DFT results

[HSE06] HfO2 (Pca21), Al on Hf's site next to Ta on Hf's site (remark: some electrons of Al_Hf–Ta_Hf(-6) may be the host's own; Al_Hf–Ta_Hf(-6) may not be converged; some electrons of Al_Hf–Ta_Hf(-8) may be the host's own; Al_Hf–Ta_Hf(-8) may not be converged): (8-/6-) defect level above the top of the valence band = 5.95 eV, (8-/6-) defect level below the bottom of the conduction band = 0.13 eV
[HSE06 + SOC] strontium magnesium tetrafluoride (Cmcm, #63), p-type conduction (remark: The holes are so heavy that they may hop rather than move in bands, which the calculation assumes): Seebeck coefficient at 900 K and a carrier concentration of 1e+18 cm⁻³ = 900 uV/K, Seebeck coefficient at 900 K and a carrier concentration of 1e+19 cm⁻³ = 702 uV/K, Seebeck coefficient at 900 K and a carrier concentration of 1e+20 cm⁻³ = 504 uV/K, Seebeck coefficient at 900 K and a carrier concentration of 1e+21 cm⁻³ = 305 uV/K
[r2SCAN+rVV10] stannous selenide (P4_12_12, #92): volume = 26.7 Å³/atom [measured: SnSe (Fm-3m): volume 27.27 Å³/atom (diffraction)]
[r2SCAN] TiVGa2 (P4/mmm, #123): number of electrons in occupied 4p states per Ga atom = 2.4, occupied Ga 4p band center relative to the Fermi level = -3.60 eV
[B3LYP] almandine garnet Fe3Al2Si3O12: Fe spin magnetic moment m_s = 3.55 μ_B
[r2SCAN] Pd8PTe2 (C2/m, #12): V_zz(P) = 4.37 ×10²¹ V/m², EFG asymmetry (P) = 0.24, V_zz(Te) = -2.54 ×10²¹ V/m², EFG asymmetry (Te) = 0.72
[r2SCAN+rVV10] C12H16FeN6O2S2 (P-1, #2): V_zz(S) = 21.8 ×10²¹ V/m², EFG asymmetry (S) = 0.08, S quadrupolar coupling constant C_Q (absolute value) = 36.6 MHz, highest NQR transition frequency for S = 18.3 MHz
[r2SCAN with HSE06 band edges] anhydrous magnesium sulfate (Pnma, #62), interstitial copper atom (Cu_i) (remark: further charges may be stable): number of unpaired electrons per defect of charge +2 = 1, number of unpaired electrons per defect of charge +1 = 0.00, number of unpaired electrons per defect of charge -1 = 0.00
[r2SCAN] Ti3Mn3Ge2Si (P-62m, #189): local magnetic moment on Ti = -0.59 μ_B, local magnetic moment on Mn = 3.22 μ_B, local magnetic moment on Si = -0.09 μ_B
[r2SCAN+U] ZnCoP2O7 (P2_1/c, #14): splitting between the top valence band and the next same-spin band = 0.09 eV
[r2SCAN] AgPdAuO4 (Imma, #74): density-of-states mass of conduction electrons = 9.0 m_e, CB effective density of states at 300 K = 6.7e+20 cm^-3, energy distance from the lowest conduction band to the next = 0.24 eV, effective hole mass = 2.1 m_e, hole DOS effective mass = 3.4 m_e, VB effective density of states at 300 K = 1.6e+20 cm^-3
[PET-OMat-S (machine-learned potential)] B2 IrAl (Pm-3m), -2.25% uniaxial strain along [001]: volume = 13.6 Å³/atom
[r2SCAN with HSE06 band edges] Ba3Sn2O7 (I4/mmm, #139), substitutional holmium on the barium site (Ho_Ba), 4e site at (0, 0, 0.19), most favorable growth conditions for the defect: formation energy for E_F in the middle of the band gap = 0.51 eV
[r2SCAN] Ba2Au3Zn4Ga (P-4m2, #115): Ga quadrupolar coupling constant C_Q (absolute value) = 22.9 MHz, highest NQR transition frequency for Ga = 11.5 MHz
[r2SCAN] (100)-oriented C1b MnPtSn surface, outermost layer Pt, subsurface MnSn: vacuum work function = 4.51 eV
[PBEsol] InIr5 (P-3m1, #164): mean density of states in a window of roughly ±0.4 eV centred on E_F = 0.884 states/eV per atom
[r2SCAN] HfTa2P (Cmcm, #63) (remark: metallic, and in good metals electrons carry most of the heat): Pugh's ratio B/G = 1.82, P-wave velocity V_P = 4.98 km s⁻¹, S-wave velocity V_S = 2.80 km s⁻¹, mean sound speed = 3.12 km s⁻¹, Debye characteristic temperature = 360 K, κ_ph,min = 0.88 W m⁻¹ K⁻¹
[r2SCAN+rVV10] C6H15Cl2N (P-1, #2): avg. Bader charge (C) = 0.13 e, avg. Bader charge (H) = 0.09 e, avg. Bader charge (N) = -1.07 e, avg. Bader charge (Cl) = -0.54 e
[r2SCAN] HgZnSn2Bi4 (I-4, #82): minimum optical phonon frequency ω_min at the Γ point (imaginary modes negative) = 12.62 cm^-1
[r2SCAN + SOC] magnesium chromite (Cmcm, #63): MAE density = 0.12 MJ/m³, magneto-crystalline anisotropy energy E_MCA = 0.024 meV per magnetic atom
[MACE-MPA-0 (machine-learned potential)] CdAg5 (F-43m, #216): minimum optical phonon frequency ω_min at the Γ point (imaginary modes negative) = -48.27 cm^-1
[r2SCAN] (02-21)-oriented Ga3O3N surface (R-3m, #166) (remark: may be polar): surface energy = 1.91 J/m2
[r2SCAN] Y2Sc3S6 (C2/m, #12): daylight transmission at 10 nm thickness = 86 %, hyperbolic spectral bandwidth Δ(ħω) = 0.00 eV, ⟨ε_2^inter⟩ (800–2500 nm) = 8.6
[r2SCAN + SOC] CuRhO2 (P63/mmc), holes (remark: The undoped crystal's own electrons and holes change the coefficient by 10 μV/K or more up to 10¹⁹ per cm³ at 900 K, and the second set's often at heavier doping and lower temperature too. Those values, of which some even have their sign reversed, hang on the gap, and on giving electrons and holes the same relaxation time. r2SCAN usually makes a gap too narrow. HSE06 gives these bands a gap of 2.25 eV): highest power factor normalised by the relaxation time at 300 K = 18 ×10¹⁰ W/(m K² s), highest power factor normalised by the relaxation time at 600 K = 41 ×10¹⁰ W/(m K² s), highest power factor normalised by the relaxation time at 900 K = 57 ×10¹⁰ W/(m K² s)
[r2SCAN+rVV10 with HSE06 band edges] orthorhombic divanadium pentoxide (Pmmn, #59), substitutional nitrogen on the oxygen site (N_O), 4e site at (0.25, 0.57, 1.0), most favorable growth conditions for the defect: formation energy at the VBM for charge state +3 = -1.61 eV
[HSE06 + SOC] molybdenum sulfoselenide (P-3m1, #164), n-type carriers: highest power factor normalised by the relaxation time at 300 K with a Seebeck coefficient of magnitude no less than 100 microvolts per K = 27 ×10¹⁰ W/(m K² s)
[diffusion Monte Carlo on cohesion (with LDA's fixed nodes)] LiBe3BO5 (P2_1, #4): cohesive energy E_coh from diffusion quantum Monte Carlo = 6.00 eV per atom
[r2SCAN] La3Rh2Sn7 (Cmmm, #65): real part of the dielectric function at 633 nm = 0.93, imaginary dielectric function ε_2(633 nm) = 21
[r2SCAN] Pd6Bi2P (Fm-3m, #225): number of electrons in occupied 4d states per Pd atom = 9.3, occupied Pd 4d band center relative to the Fermi level = -2.96 eV, number of electrons in occupied 6s states per Bi atom = 1.9, occupied Bi 6s band center relative to the Fermi level = -10.69 eV, number of electrons in occupied 6p states per Bi atom = 2.9, occupied Bi 6p band center relative to the Fermi level = -3.72 eV
[r2SCAN] Na2TiOS2 (P2_1/c, #14): bandgap pressure coefficient α_P = 12.2 meV/GPa, theoretical ∂E_g/∂(ln V) = -0.38 eV, theoretical V(∂E_g^dir/∂V) = -0.34 eV, bulk modulus B = 30.7 GPa
[HSE06] SnGe2 (Cm, #8), substitutional silicon on the tin site (Si_Sn) (next to 1 Ge and 3 Sn), 1/12 substitution (remark: doubtful: the average over energy may be far from the value at the Fermi level itself, and can even change the other way): mean density of states in a window of roughly ±0.4 eV centred on E_F = 0.034 states/eV per atom
[r2SCAN] Y4Co7Si6 (Im-3m, #229): V_zz(Y) = 10.6 ×10²¹ V/m², EFG asymmetry (Y) = 0.00, V_zz(Si) = 2.69 ×10²¹ V/m², EFG asymmetry (Si) = 0.00